formula	unit cell volume (experimental) [Å³]
Tb2BiO2 (I4/mmm, Z = 2, powder X-ray diffraction)	202.7